We ran DFT (PBEsol) on titanium dioxide(B) (TiO2) and found that its lowest q = 0 optical phonon frequency ν_opt (minus sign if imaginary) is 120.2 1/cm, its orientation-averaged linear thermal expansion coefficient α_L(300 K) is 3.518 ppm/K, its Gruneisen gamma at 300 K is 0.789, its isobaric heat capacity at 300 K is 55.83 J/(mol K) and its standard entropy at 298.15 K is 50.88 J/(mol K). As measured, TiO2 (phase not stated) has a linear thermal expansion coefficient of 7.1 10⁻⁶/K (293 K). As measured, TiO2 (rutile, P42/mnm) has a Grüneisen parameter of 1.721 (298 K, thermal, from Hill average bulk modulus, ultrasonic pulse), a heat capacity of 13.16 cal/(mol K) (298 K) and a standard entropy of 50.62 J/(mol K) (298 K). When HfPd2Li in Fm-3m is calculated with PET-OMAD-S (machine-learned potential), the lowest q = 0 optical phonon frequency ν_opt (minus sign if imaginary) is 122.3 1/cm, the orientation-averaged linear thermal expansion coefficient α_L(300 K) is 11.33 ppm/K, the Gruneisen gamma at 300 K is 1.747, the isobaric heat capacity at 300 K is 93.84 J/(mol K) and the standard entropy at 298.15 K is 145.84 J/(mol K). When NaAlSi in P4/nmm (at 6 GPa) is calculated with DFT (PBEsol), the lowest q = 0 optical phonon frequency ν_opt (minus sign if imaginary) is 122.6 1/cm, the orientation-averaged linear thermal expansion coefficient α_L(300 K) is 11.96 ppm/K, the α_⊥c(300 K) is 11.23 ppm/K, the α_c at 300 K is 13.41 ppm/K, the Gruneisen gamma at 300 K is 1.210 and the isobaric heat capacity at 300 K is 67.35 J/(mol K). We ran DFT (PBEsol) on omega-phase titanium (Ti) (at 3 GPa) and found that its lowest q = 0 optical phonon frequency ν_opt (minus sign if imaginary) is 140.5 1/cm, its orientation-averaged linear thermal expansion coefficient α_L(300 K) is 7.488 ppm/K, its α_⊥c(300 K) is 9.541 ppm/K, its α_c at 300 K is 3.381 ppm/K, its Gruneisen gamma at 300 K is 1.181 and its isobaric heat capacity at 300 K is 23.99 J/(mol K). Measurements on Ti (P6/mmm) at ambient pressure find a linear thermal expansion coefficient of 8.36 10⁻⁶/K (polycrystal, 300 K, X-ray diffraction), a linear thermal expansion coefficient of 8.44 10⁻⁶/K (polycrystal, in the basal plane, 300 K, X-ray diffraction) and a linear thermal expansion coefficient of 8.25 10⁻⁶/K (polycrystal, along c, 300 K, X-ray diffraction). Measurements on Ti (hcp, P63/mmc) at ambient pressure find a Grüneisen parameter of 1.2 (293 K). Measurements on Ti (phase not stated) at ambient pressure find a heat capacity of 25 J/(mol K) (293 K, labelled c_v in source). We ran PET-OMAD-S (machine-learned potential) on Co2ZrSi2 in I4/mmm (at 20 GPa) and found that its lowest q = 0 optical phonon frequency ν_opt (minus sign if imaginary) is 208.7 1/cm, its orientation-averaged linear thermal expansion coefficient α_L(300 K) is 5.489 ppm/K, its Gruneisen gamma at 300 K is 1.584, its isobaric heat capacity at 300 K is 101.80 J/(mol K) and its standard entropy at 298.15 K is 98.65 J/(mol K). When epsilon-titanium hydride (TiH2) in I4/mmm (at 12 GPa) is calculated with PET-OMAD-S (machine-learned potential), the lowest q = 0 optical phonon frequency ν_opt (minus sign if imaginary) is 1243 1/cm, the orientation-averaged linear thermal expansion coefficient α_L(300 K) is 6.394 ppm/K, the Gruneisen gamma at 300 K is 1.553, the isobaric heat capacity at 300 K is 25.845 J/(mol K) and the standard entropy at 298.15 K is 25.125 J/(mol K). Experiment gives TiH2 (Fm-3m) at ambient pressure a linear thermal expansion coefficient of 12.53 10⁻⁶/K (powder, 303 to 673 K, in-situ EXAFS). Experiment gives TiH2 (I4/mmm) at ambient pressure a heat capacity of 30.12 J/(mol K) (295 K, quoted literature value) and a standard entropy of 29.7 J/(mol K) (298.15 K). When Mg2Si in Fm-3m is calculated with DFT (PBEsol), the lowest q = 0 optical phonon frequency ν_opt (minus sign if imaginary) is 259.7 1/cm, the orientation-averaged linear thermal expansion coefficient α_L(300 K) is 14.02 ppm/K, the Gruneisen gamma at 300 K is 1.347, the isobaric heat capacity at 300 K is 68.55 J/(mol K) and the standard entropy at 298.15 K is 76.26 J/(mol K). In experiments on Mg2Si (Fm-3m), the linear thermal expansion coefficient is 14.8 10⁻⁶/K (CaF2 type), the Grüneisen parameter is 1.32 (high-temperature value, thermal expansion), the heat capacity is 70.29 J/(mol K) (290 to 373 K) and the standard entropy is 18 cal/(mol K) (298 K). When xenotime-type lanthanum phosphate (LaPO4) is calculated with DFT (PBEsol), the lowest q = 0 optical phonon frequency ν_opt (minus sign if imaginary) is 103.1 1/cm, the orientation-averaged linear thermal expansion coefficient α_L(300 K) is 4.318 ppm/K, the α_⊥c(300 K) is 4.001 ppm/K, the α_c at 300 K is 4.952 ppm/K, the Gruneisen gamma at 300 K is 0.729 and the isobaric heat capacity at 300 K is 103.62 J/(mol K). Experiment gives LaPO4 (P21/c) a heat capacity of 101.55 J/(mol K) (298 K). Experiment gives LaPO4 (monazite, P21/c) a linear thermal expansion coefficient of 10 10⁻⁶/K (dilatometry) and a linear thermal expansion coefficient of 10.5 10⁻⁶/K. When GaAlN2 in R-3m is calculated with DFT (PBEsol), the lowest q = 0 optical phonon frequency ν_opt (minus sign if imaginary) is 195.6 1/cm, the orientation-averaged linear thermal expansion coefficient α_L(300 K) is 8.815 ppm/K, the α_⊥c(300 K) is 8.819 ppm/K, the α_c at 300 K is 8.806 ppm/K, the Gruneisen gamma at 300 K is 1.927 and the isobaric heat capacity at 300 K is 73.72 J/(mol K). We ran DFT (PBEsol) on BaCu2Se2 in I4/mmm and found that its lowest q = 0 optical phonon frequency ν_opt (minus sign if imaginary) is 52.77 1/cm, its orientation-averaged linear thermal expansion coefficient α_L(300 K) is 23.32 ppm/K, its α_⊥c(300 K) is 28.37 ppm/K, its α_c at 300 K is 13.21 ppm/K, its Gruneisen gamma at 300 K is 2.357 and its isobaric heat capacity at 300 K is 127.30 J/(mol K). In the lab, BaCu2Se2 (Pnma) shows a Grüneisen parameter of 2.03 (295 K, heat capacity with expansion and bulk modulus from synchrotron XRD). We ran DFT (PBEsol) on LaPd in Cmcm and found that its lowest q = 0 optical phonon frequency ν_opt (minus sign if imaginary) is 67.85 1/cm, its orientation-averaged linear thermal expansion coefficient α_L(300 K) is 11.88 ppm/K, its Gruneisen gamma at 300 K is 1.575, its isobaric heat capacity at 300 K is 50.98 J/(mol K) and its standard entropy at 298.15 K is 96.86 J/(mol K). When CaCd2As2 in P-3m1 is calculated with DFT (PBEsol), the lowest q = 0 optical phonon frequency ν_opt (minus sign if imaginary) is 63.82 1/cm, the orientation-averaged linear thermal expansion coefficient α_L(300 K) is 15.25 ppm/K, the α_⊥c(300 K) is 12.71 ppm/K, the α_c at 300 K is 20.34 ppm/K, the Gruneisen gamma at 300 K is 1.494 and the isobaric heat capacity at 300 K is 122.85 J/(mol K). When LuZnSn in F-43m is calculated with DFT (PBEsol), the lowest q = 0 optical phonon frequency ν_opt (minus sign if imaginary) is 132.0 1/cm, the orientation-averaged linear thermal expansion coefficient α_L(300 K) is 19.57 ppm/K, the Gruneisen gamma at 300 K is 2.181, the isobaric heat capacity at 300 K is 76.44 J/(mol K) and the standard entropy at 298.15 K is 129.30 J/(mol K). We ran PET-OMAD-S (machine-learned potential) on AlB2-type HfB2 in P6/mmm and found that its lowest q = 0 optical phonon frequency ν_opt (minus sign if imaginary) is 417.6 1/cm, its orientation-averaged linear thermal expansion coefficient α_L(300 K) is 5.122 ppm/K, its α_⊥c(300 K) is 3.022 ppm/K, its α_c at 300 K is 9.324 ppm/K, its Gruneisen gamma at 300 K is 1.210 and its isobaric heat capacity at 300 K is 50.58 J/(mol K). When it is measured, the linear thermal expansion coefficient is 5.7 10⁻⁶/K, the linear thermal expansion coefficient is 5.2 10⁻⁶/K (in the basal plane, 300 K, high-temperature X-ray powder diffraction), the linear thermal expansion coefficient is 6 10⁻⁶/K (along c, 300 K, high-temperature X-ray powder diffraction) and the heat capacity is 49.45 J/(mol K) (AlB2 type). When C15 LuRh2 is calculated with DFT (PBEsol), the lowest q = 0 optical phonon frequency ν_opt (minus sign if imaginary) is 54.37 1/cm, the orientation-averaged linear thermal expansion coefficient α_L(300 K) is 8.668 ppm/K, the Gruneisen gamma at 300 K is 1.979, the isobaric heat capacity at 300 K is 74.16 J/(mol K) and the standard entropy at 298.15 K is 115.41 J/(mol K). When Cd2MgS3 in P3m1 is calculated with PET-OMAD-S (machine-learned potential), the lowest q = 0 optical phonon frequency ν_opt (minus sign if imaginary) is 37.49 1/cm, the orientation-averaged linear thermal expansion coefficient α_L(300 K) is 4.102 ppm/K, the Gruneisen gamma at 300 K is 0.454, the isobaric heat capacity at 300 K is 137.10 J/(mol K) and the standard entropy at 298.15 K is 199.92 J/(mol K). When KZnSb in P63/mmc is calculated with DFT (PBEsol), the lowest q = 0 optical phonon frequency ν_opt (minus sign if imaginary) is 35.13 1/cm, the orientation-averaged linear thermal expansion coefficient α_L(300 K) is 22.61 ppm/K, the α_⊥c(300 K) is 8.644 ppm/K, the α_c at 300 K is 50.53 ppm/K, the Gruneisen gamma at 300 K is 1.198 and the isobaric heat capacity at 300 K is 74.43 J/(mol K). When AuAgLi2 in Fm-3m is calculated with DFT (PBEsol), the lowest q = 0 optical phonon frequency ν_opt (minus sign if imaginary) is 88.01 1/cm, the orientation-averaged linear thermal expansion coefficient α_L(300 K) is 28.67 ppm/K, the Gruneisen gamma at 300 K is 2.062, the isobaric heat capacity at 300 K is 93.64 J/(mol K) and the standard entropy at 298.15 K is 135.56 J/(mol K). When HfGeO4 in I41/a is calculated with DFT (PBEsol), the lowest q = 0 optical phonon frequency ν_opt (minus sign if imaginary) is 142.1 1/cm, the orientation-averaged linear thermal expansion coefficient α_L(300 K) is 4.365 ppm/K, the Gruneisen gamma at 300 K is 1.043, the isobaric heat capacity at 300 K is 108.72 J/(mol K) and the standard entropy at 298.15 K is 101.16 J/(mol K). We ran DFT (PBEsol) on wurtzite CdSe in P63mc and found that its lowest q = 0 optical phonon frequency ν_opt (minus sign if imaginary) is 29.81 1/cm, its orientation-averaged linear thermal expansion coefficient α_L(300 K) is 3.407 ppm/K, its α_⊥c(300 K) is 3.853 ppm/K, its Gruneisen gamma at 300 K is 0.377, its isobaric heat capacity at 300 K is 48.18 J/(mol K) and its standard entropy at 298.15 K is 86.56 J/(mol K). In the lab, CdSe (P63mc) shows a linear thermal expansion coefficient of 3.8 10⁻⁶/K (300 K), a linear thermal expansion coefficient of 4.13 10⁻⁶/K (in the basal plane, 300 K, handbook value), a heat capacity of 49.6 J/(mol K) (wurtzite, 298 K) and a standard entropy of 86.5 J/(mol K) (α, 298 K). We ran PET-OMAD-S (machine-learned potential) on GaAlSb2 in P-4m2 and found that its lowest q = 0 optical phonon frequency ν_opt (minus sign if imaginary) is 59.84 1/cm, its orientation-averaged linear thermal expansion coefficient α_L(300 K) is 5.757 ppm/K, its Gruneisen gamma at 300 K is 0.621, its isobaric heat capacity at 300 K is 93.48 J/(mol K) and its standard entropy at 298.15 K is 144.40 J/(mol K). When nickeline (NiAs) in P63/mmc is calculated with PET-OMAD-S (machine-learned potential), the lowest q = 0 optical phonon frequency ν_opt (minus sign if imaginary) is 130.8 1/cm, the orientation-averaged linear thermal expansion coefficient α_L(300 K) is 13.02 ppm/K, the α_⊥c(300 K) is 10.13 ppm/K, the α_c at 300 K is 18.82 ppm/K, the Gruneisen gamma at 300 K is 1.996 and the isobaric heat capacity at 300 K is 48.20 J/(mol K). When B2NP in P-4m2 is calculated with PET-OMAD-S (machine-learned potential), the lowest q = 0 optical phonon frequency ν_opt (minus sign if imaginary) is 400.4 1/cm, the orientation-averaged linear thermal expansion coefficient α_L(300 K) is 3.156 ppm/K, the α_⊥c(300 K) is 5.405 ppm/K, the α_c at 300 K is -1.342 ppm/K, the Gruneisen gamma at 300 K is 0.826 and the isobaric heat capacity at 300 K is 53.28 J/(mol K). We ran DFT (PBEsol) on ε-zirconium dihydride (ZrH2) in I4/mmm (at 15 GPa) and found that its lowest q = 0 optical phonon frequency ν_opt (minus sign if imaginary) is 1217 1/cm, its orientation-averaged linear thermal expansion coefficient α_L(300 K) is 3.585 ppm/K, its Gruneisen gamma at 300 K is 1.099, its isobaric heat capacity at 300 K is 27.378 J/(mol K) and its standard entropy at 298.15 K is 31.05 J/(mol K). In experiments on ZrH2 (I4/mmm) at ambient pressure, the linear thermal expansion coefficient is 9.3 10⁻⁶/K (polycrystal, 297 to 573 K, X-ray diffraction), the heat capacity is 30.96 J/(mol K) (298 K) and the standard entropy is 35 J/(mol K) (single crystal, 298 K). We ran DFT (PBEsol) on wurtzite cadmium sulfide (CdS) in P63mc and found that its lowest q = 0 optical phonon frequency ν_opt (minus sign if imaginary) is 44.11 1/cm, its orientation-averaged linear thermal expansion coefficient α_L(300 K) is 3.568 ppm/K, its Gruneisen gamma at 300 K is 0.424, its isobaric heat capacity at 300 K is 46.34 J/(mol K) and its standard entropy at 298.15 K is 72.84 J/(mol K). When it is measured, the linear thermal expansion coefficient is 4 10⁻⁶/K (hexagonal, 300 K), the Grüneisen parameter is 0.61 (298 K), the heat capacity is 48.6 J/(mol K) (wurtzite, single crystal, 298 K) and the standard entropy is 69.04 J/(mol K) (298 K). When hexagonal cadmium telluride (CdTe) is calculated with DFT (PBEsol), the lowest q = 0 optical phonon frequency ν_opt (minus sign if imaginary) is 27.06 1/cm, the orientation-averaged linear thermal expansion coefficient α_L(300 K) is 4.720 ppm/K, the α_⊥c(300 K) is 4.711 ppm/K, the α_c at 300 K is 4.737 ppm/K, the Gruneisen gamma at 300 K is 0.496 and the isobaric heat capacity at 300 K is 48.80 J/(mol K). When CdTe (F-43m) is measured, the linear thermal expansion coefficient is 5 10⁻⁶/K (300 K) and the Grüneisen parameter is -0.85 (limit T to 0 K, from thermal data). When CdTe (cubic, F-43m) is measured, the linear thermal expansion coefficient is 5 10⁻⁶/K and the heat capacity is 50.4 J/(mol K). When AlB2-type zirconium diboride (ZrB2) is calculated with DFT (PBEsol), the lowest q = 0 optical phonon frequency ν_opt (minus sign if imaginary) is 461.9 1/cm, the orientation-averaged linear thermal expansion coefficient α_L(300 K) is 4.673 ppm/K, the α_⊥c(300 K) is 4.154 ppm/K, the α_c at 300 K is 5.710 ppm/K, the Gruneisen gamma at 300 K is 1.334 and the isobaric heat capacity at 300 K is 48.21 J/(mol K). Experiment gives it a linear thermal expansion coefficient of 5.9 10⁻⁶/K (300 to 1300 K), a linear thermal expansion coefficient of 6.8 10⁻⁶/K (hexagonal, in the basal plane, 298 to 1273 K), a linear thermal expansion coefficient of 5.9 10⁻⁶/K (along c, 300 K, high-temperature X-ray powder diffraction) and a heat capacity of 48.24 J/(mol K) (298.15 K, adiabatic calorimetry). We ran DFT (PBEsol) on 2H-copper scandium oxide (CuScO2) in P63/mmc and found that its lowest q = 0 optical phonon frequency ν_opt (minus sign if imaginary) is 49.91 1/cm, its orientation-averaged linear thermal expansion coefficient α_L(300 K) is 2.282 ppm/K, its α_⊥c(300 K) is 5.133 ppm/K, its α_c at 300 K is -3.420 ppm/K, its Gruneisen gamma at 300 K is 0.375 and its isobaric heat capacity at 300 K is 78.60 J/(mol K). When marcasite iron disulfide (FeS2) in Pnnm is calculated with DFT (PBEsol), the lowest q = 0 optical phonon frequency ν_opt (minus sign if imaginary) is 210.6 1/cm, the orientation-averaged linear thermal expansion coefficient α_L(300 K) is 7.068 ppm/K, the Gruneisen gamma at 300 K is 1.432, the isobaric heat capacity at 300 K is 60.84 J/(mol K) and the standard entropy at 298.15 K is 50.46 J/(mol K). Experimentally, it has a heat capacity of 62 J/(mol K) (marcasite) and a standard entropy of 53.9 J/(mol K) (marcasite, 298 K). Experimentally, FeS2 (Pa-3) has a Grüneisen parameter of 1.5 (at normal volume (V/V0 = 1)). Experimentally, FeS2 (pyrite, Pa-3) has a linear thermal expansion coefficient of 9.25 10⁻⁶/K. We ran PET-OMAD-S (machine-learned potential) on Sr2PI in R-3m and found that its lowest q = 0 optical phonon frequency ν_opt (minus sign if imaginary) is 59.19 1/cm, its orientation-averaged linear thermal expansion coefficient α_L(300 K) is 21.70 ppm/K, its α_⊥c(300 K) is 12.52 ppm/K, its α_c at 300 K is 40.08 ppm/K, its Gruneisen gamma at 300 K is 1.581 and its isobaric heat capacity at 300 K is 99.28 J/(mol K). We ran PET-OMAD-S (machine-learned potential) on BaAgSF in P4/nmm and found that its lowest q = 0 optical phonon frequency ν_opt (minus sign if imaginary) is 47.17 1/cm, its orientation-averaged linear thermal expansion coefficient α_L(300 K) is 20.87 ppm/K, its Gruneisen gamma at 300 K is 1.815, its isobaric heat capacity at 300 K is 98.08 J/(mol K) and its standard entropy at 298.15 K is 153.16 J/(mol K). When cubic barium chloride (BaCl2) in Fm-3m is calculated with PET-OMAD-S (machine-learned potential), the lowest q = 0 optical phonon frequency ν_opt (minus sign if imaginary) is 122.8 1/cm, the orientation-averaged linear thermal expansion coefficient α_L(300 K) is 30.95 ppm/K, the Gruneisen gamma at 300 K is 2.346, the isobaric heat capacity at 300 K is 77.46 J/(mol K) and the standard entropy at 298.15 K is 128.07 J/(mol K). As measured, BaCl2 (C23, Pnma) has a heat capacity of 75.3 J/(mol K) (298 K). As measured, BaCl2 (orthorhombic, Pnma) has a standard entropy of 124 J/(mol K).